First-principles data

r2SCAN+rVV10 with HSE06 band edges gives tetragonal ScVO4(101) with a TiO2(110) (P42/mnm) overlayer, fit 3 a valence-band offset (TiO2 minus ScVO4) of 0.178 eV and a conduction-band offset (TiO2 minus ScVO4) of -0.587 eV.

r2SCAN with HSE06's shift gives a-Al0.71B0.29O1.036N0.309 (remark: a learned potential made the glass) a calculated Tauc gap of 5.445 eV and an index of refraction at 633 nm of 1.722.

r2SCAN+rVV10 predicts that a KLiMgSiS4(100) slab in I-4, tetragonal has a γ_surf of 0.6 J/m².

a learned potential gives amorphous Al42La40Si18 oxide a specific mass of 4.395 g/cc, a total atomic number density of 70.402 atoms/nm³ and an average cation coordination of 5.331.

DFT (r2SCAN) predicts that Ba2CaSeO6 in Fm-3m, cubic has an energy above hull (E_hull) of 0.0 meV/atom, a crystal binding energy relative to isolated atoms of 4.95 eV/atom and a volumetric mass density of 5.89 g/cc.

r2SCAN+rVV10 predicts that KOH in Cmc21 has an atomic volume of 13 Å3/atom. As measured, KOH (P21/c) has a volume of 14.04 Å³/atom (diffraction).

hybrid DFT (HSE06) gives Sn2AsS in R-3m, rhombohedral (-3.6% uniaxial strain along [11-20]) a calculated band gap Eg of 0.0 eV.

r2SCAN+U+rVV10 predicts that Cs3CrCl7 in P21/c, monoclinic has a magnetisation μ0M of 0.069 T and a spin polarization at the Fermi level of 98 %.

DFT (r2SCAN) predicts that Sc3Se2S2 in C2/m, monoclinic (+1% biaxial strain in the (001) plane) has a lowest zone-center optical phonon frequency (negative if imaginary) of 102.6 1/cm.

r2SCAN+rVV10 predicts that RbBr·H2O in Pmma, orthorhombic has an exfoliation energy (E_exf) of 34.7 meV/Å^2, an energy of exfoliation of 142 meV/atom, a monolayer E_vac − E_VBM of 4.97 eV, a single-layer electron affinity of 1.21 eV and a monolayer thickness excluding van der Waals radii of 5.41 Å.

DFT (r2SCAN) predicts that Rh2ZnB in Cmcm, orthorhombic has a calculated band gap Eg of 0.0 eV.

DFT (r2SCAN) gives Pd12Ga3Sn in P4/mmm a reflectivity at 450 nm of 62 %, a reflectivity at 550 nm of 65 %, a reflectivity at 633 nm of 66 % and a reflectivity at 650 nm of 66 %.

DFT (r2SCAN) predicts that CsC2N7O6 in P-1 has a principal component of the electric field gradient at the cesium site of -3.70 ×10²¹ V/m², a quadrupole asymmetry parameter for cesium of 0.90, a modulus of the cesium nuclear quadrupole coupling e²Qq/h of 0.307 MHz and a Cs NQR frequency ν_NQR (highest line) of 0.060 MHz.

DFT (r2SCAN) predicts that copper silver sulfide in Cmcm, orthorhombic has a rigidity modulus of 16.5 GPa, a tensile modulus of 44.7 GPa, a Poisson's ratio (μ) of 0.35, a volumetric mass density of 6.14 g/cc, a modulus of hydrostatic compression of 44.7 GPa and an elastic anisotropy index Aᵁ of 2.1. Experimentally, it has a density of 6.26 g/cm³ (stromeyerite).

DFT (r2SCAN) predicts that Zr5Fe4Co in P4/mmm, tetragonal has a bulk modulus of 132 GPa.

DFT (r2SCAN) predicts that CoU2S5 in C2/c, monoclinic (at 300 K) has a frequency ω at which the normalized cumulative κL of 100 nm grains reaches 50% of 41 1/cm and a frequency ω at which the normalized cumulative κL of 100 nm grains reaches 90% of 188 1/cm.